Q: What does r²SCAN+D3(BJ) give for C6Cl2N2S4 (P21/c)?
A: The atomic volume is 16.6 Å³ per atom.
In the lab, C6Cl2N2S4 (P21/c) shows a volume of 16.90 Å³/atom (293 K, diffraction).